First-principles data

Within r²SCAN, LaTi2Al20 in Fd-3m is found to have a reflectance (450 nm) of 66 %, a reflectance (550 nm) of 71 %, a reflectance (633 nm) of 73 % and a reflectance (650 nm) of 74 %.
Within r²SCAN, LaPd$_{5}$Si$_{2}$ in Immm, no. 71 is found to have a reflectance (450 nm) of 50 %, a reflectance (550 nm) of 56 %, a reflectance (633 nm) of 58 % and a reflectance (650 nm) of 58 %.
Sr$_{2}$Pt$_{4}$Ga$_{3}$Bi in P$\bar{4}$m2, no. 115 was studied in r²SCAN, where its permittivity at 633 nm (ε1) equals -11 and its permittivity at 633 nm (ε2) equals 17.
HfTiMn4 in R3m was studied in r²SCAN, where its density equals 8.31 g/cm³, its cohesive energy equals 4.12 eV/atom and its states at Fermi level equals 0.63 per eV per atom.
Within r²SCAN, Au$_{3}$Sn$_{2}$Sb in C2/c, no. 15 is found to have a field gradient Vzz (Sn) of -11.1 ×10²¹ V/m², a field gradient's asymmetry (Sn) of 0.54, a field gradient Vzz (Sb) of -17.6 ×10²¹ V/m², a field gradient's asymmetry (Sb) of 0.77, a quadrupole coupling size (Sb) of 232 MHz and a highest NQR line (Sb) of 63.7 MHz.
Experimentally, BaFeF5 (phase not stated) has a Curie-Weiss temperature of -78 K (magnetic susceptibility). BaFeF$_{5}$ in P2$_{1}$/c, no. 14 was studied in r2SCAN+U, where its Curie Weiss temperature equals -120 K.
Sc$_{2}$NiPtGa$_{4}$ in Amm2, no. 38 was studied in r²SCAN, where its bulk modulus equals 125 GPa.
Within r²SCAN, PtInGa in Pnma, no. 62 is found to have a reflectance (450 nm) of 37 %, a reflectance (550 nm) of 66 %, a reflectance (633 nm) of 79 % and a reflectance (650 nm) of 81 %.
RbOsH$_{2}$Br$_{8}$ in P$\bar{1}$, no. 2 was studied in r2SCAN+rVV10, where its sizes of spin moments (with spin-orbit coupling, Os) equals 1.54 μB.
La$_{2}$Ag$_{2}$GeSi in P$\bar{6}$m2, no. 187 was studied in r²SCAN, where its reflectance (450 nm) equals 42 %, its reflectance (550 nm) equals 43 %, its reflectance (633 nm) equals 49 % and its reflectance (650 nm) equals 51 %.
Within r²SCAN, YbNb(PO$_{4}$)$_{2}$ in C2/m, no. 12 is found to have a calculated band gap with spin-orbit coupling of 0.00 eV.
The Mg vacancy in monoclinic Cu₂MgSiTe₃S in Cm was studied in r2SCAN+rVV10 with HSE06 band edges (remark: further charges may be stable), where its unpaired electrons (charge -1) equals 1 and its unpaired electrons (charge -2) equals 0.00.
Within r2SCAN+rVV10, RbHfH$_{2}$Cl$_{8}$ in P$\bar{1}$, no. 2 is found to have an energy above hull of 92 meV/atom, a cohesive energy of 3.36 eV/atom, a density of 2.76 g/cm³ and a formation energy with spin-orbit coupling of -1.473 eV/atom.
Within HSE06 + SOC, negative charge carriers (e⁻) in BaZnPb in P6$_{3}$/mmc, no. 194 is found to have a Seebeck coefficient at 600 K (doping 1e+18 per cm³) of -39 μV/K, a Seebeck coefficient at 600 K (doping 1e+19 per cm³) of -40 μV/K, a Seebeck coefficient at 600 K (doping 1e+20 per cm³) of -49 μV/K and a Seebeck coefficient at 600 K (doping 1e+21 per cm³) of -76 μV/K.
In experiments on CdFe2O4 (alloy, Fd-3m), the smallest direct gap is 2.1 eV (film, 130 nm, optical absorption). cadmium ferrite (CdFe$_{2}$O$_{4}$) (on the r2SCAN+U structure) was studied in PBE0, where its calculated least direct gap equals 4.21 eV.
Within r²SCAN, Ba$_{2}$Lu$_{2}$O$_{5}$ in Ima2, no. 46 (remark: signs depend on the cell's orientation) is found to have an ions' part of the Pockels coefficient (r33) of -2.78 pm/V, an ions' part of the Pockels coefficient (r13) of 2.22 pm/V, an ions' part of the Pockels coefficient (r23) of 0.95 pm/V, an ions' part of the Pockels coefficient (r51) of 0.93 pm/V and an ions' part of the Pockels coefficient (r42) of 0.30 pm/V.